DFT results

C17H17NO4Zn (C2) was studied in r²SCAN+rVV10, where its average N Bader charge equals -1.12 e, its average H Bader charge equals 0.07 e, its average Zn Bader charge equals 1.37 e, its average C Bader charge equals 0.21 e and its average O Bader charge equals -1.26 e.
Within r²SCAN with HSE06 band edges, Sc_Mg in K2MgH4 (I4/mmm) (in equilibrium with the host's decomposition products) is found to have a ΔEf(q = +1) with the Fermi energy at the VBM of -1.55 eV, a ΔEf(q = 0) with the Fermi energy at the VBM of 1.34 eV, a ΔEf(q = -1) with the Fermi energy at the VBM of 5.67 eV and a ΔEf(q = -2) with the Fermi energy at the VBM of 10.86 eV.
The (1 1 0) surface plane of Cs2Ge2Se5 (C2/c) (top layer Se, then Cs, from the bulk band edges) was studied in DFT-HSE06, where its E_vac − E_VBM equals 5.51 eV.
Within DFT-r2SCAN, PrOs2 (P63/mmc) is found to have an E_form of -0.06 eV per atom.
Within DFT-HSE06, YAl6Si18O2N30 (P1) is found to have a largest absolute integrated magnetization in any N atomic sphere of 0.30 μB.
Within DFT-r2SCAN, PdBi3 (Im-3) is found to have a volume of 30.2 Å3/atom.
Cr2TaO6 (P-31m) was studied in r²SCAN+U, where its Ta quadrupolar coupling magnitude equals 453 MHz, its highest NQR transition frequency for Ta equals 97.1 MHz, its zz component of the O electric-field-gradient tensor in its principal axis system equals -4.16 ×10²¹ V/m², its O quadrupolar asymmetry parameter ηQ equals 0.30, its O quadrupolar coupling magnitude equals 2.57 MHz and its highest NQR transition frequency for O equals 0.759 MHz.
Within DFT-r2SCAN, PdPt4Sb (P-1) is found to have a number of 5p electrons per antimony atom in filled states of 3.1 and a mean energy of the filled antimony 5p states measured from the Fermi level of -5.48 eV.
ZrRuSe (F-43m) (constrained to the ZrRuTe lattice) was studied in WC, where its electronic DOS in a window of about ±0.2 eV centered on the Fermi energy equals 0.298 states/eV per atom and its mean carrier speed at the Fermi energy equals 2.510 10⁵ m/s.
Within r²SCAN+rVV10 shifted to the HSE06 gap, C6H18B3Cl6N3Si3 (R3c) is found to have a photon energy hν at the 1 per micron onset of direct absorption of 6.76 eV, a calculated absorption onset energy minus bandgap of 0.04 eV, a photon energy hν at the 10 per micron onset of direct absorption of 6.81 eV, an α_direct at λ = 589 nm of 0.00 per μm and an ideal solar cell efficiency for a 0.5 μm thick absorber with direct absorption only of 0.0 %.
The (0 1 2) surface plane of ordered TiGe0.5Si0.5 (P21/m) (top layer TiGeSi, then Ti) was studied in DFT-r2SCAN, where its half the trace of the surface stress tensor (tensile positive) equals 2.3 N/m.
Within DFT-r2SCAN, TaNbPd4 (Cmmm) is found to have an electronic DOS in a window of about ±0.4 eV centered on the Fermi energy of 0.536 states/eV per atom, a G_Hill of 57.05 GPa, a Young's modulus E in the Hill approximation of 157.3 GPa, a ΔE_mix vs. I4/mmm TaPd2 and I4/mmm NbPd2 of -0.094 meV/atom, a Voigt-Reuss-Hill Poisson ratio ν_VRH of 0.379 and a longitudinal wave velocity of the polycrystalline aggregate of 4.894 km/s.
V_K in KCuZrSe3 (Cmcm) was studied in DD-RSH-CAM, where its (0/-) thermodynamic transition level above the valence band edge equals 0.00 eV and its (0/-) thermodynamic transition level below the conduction band edge equals 1.26 eV.
Within DFT-r2SCAN, CaBeF4 (I41/amd) is found to have a me* in the ab plane of 0.59 m0 and a me* along c of 0.64 m0.
ZnNi2Cu3 (P6/mmm) was studied in PET-OMat-S (machine-learned potential), where its E_form equals 0.10 eV per atom.
Ag_Ti in glassy Ti0.3333O0.6667 was studied in DFT-HSE06 (remark: this method missed its lab check; a learned potential made the glass), where its site-to-site standard deviation of the vertical transition level (0 → -1) relative to the valence band maximum equals 0.27 eV, its site-to-site standard deviation of the vertical transition level (-1 → 0) relative to the valence band maximum equals 0.21 eV, its site-to-site standard deviation of the vertical transition level (-1 → -2) relative to the valence band maximum equals 0.30 eV, its site-to-site standard deviation of the vertical transition level (-2 → -1) relative to the valence band maximum equals 0.07 eV, its site-to-site standard deviation of the vertical transition level (-2 → -3) relative to the valence band maximum equals 0.13 eV and its site-to-site standard deviation of the vertical transition level (-3 → -2) relative to the valence band maximum equals 0.30 eV.
Within DFT-r2SCAN, Ti2AuGa (Cmmm) is found to have an E_form of -0.49 eV per atom.
Within r²SCAN+rVV10, tetragonal FeF2(110)/tetragonal SnO2(110), fit 3 is found to have a work of separation of 2.13 J m-2, a closest atomic contact across the interface of 1.94 Å and an interface dipole of -0.915 eV.
Within DFT-HSE06, V_Ca in CaZnO2 (Pna21) is found to have a (-/2-) thermodynamic transition level above the valence band edge of 1.38 eV and a (-/2-) thermodynamic transition level below the conduction band edge of 2.46 eV.
The (1 0 0) surface plane of Cu5Al2Si (I4/mmm) (d_slab = 5.6 Å) was studied in DFT-HSE06, where its electronic DOS in a window of about ±0.2 eV centered on the Fermi energy equals 0.278 states/eV per atom.
Within DFT-r2SCAN, Hf2TiAgN (P4/mmm) is found to have a Ti quadrupolar coupling magnitude of 49.2 MHz, a highest NQR transition frequency for Ti of 10.5 MHz, a zz component of the Ag electric-field-gradient tensor in its principal axis system of -2.56 ×10²¹ V/m², an Ag quadrupolar asymmetry parameter ηQ of 0.28, a zz component of the N electric-field-gradient tensor in its principal axis system of -0.89 ×10²¹ V/m² and a N quadrupolar asymmetry parameter ηQ of 0.04.
Within r²SCAN+rVV10, C10H24Cl3CuN (P-1) is found to have a volume of 9.1 Å3/atom.
Hf5Sn4 (P63/mcm) was studied in DFT-r2SCAN, where its volume-specific absorption cross-section σ_abs/V of a small sphere in H₂O (400–700 nm) equals 13 μm²/μm³ and its volume-specific absorption cross-section σ_abs/V of a small sphere in H₂O (700–1350 nm) equals 5.0 μm²/μm³.
When LiZnN (F-43m) is measured, the band gap is 1.91 eV (at an unstated temperature). LiZnN (F-43m) (on the r2SCAN structure) was studied in CAM-B3LYP, where its calculated direct gap Eg^dir equals 4.85 eV.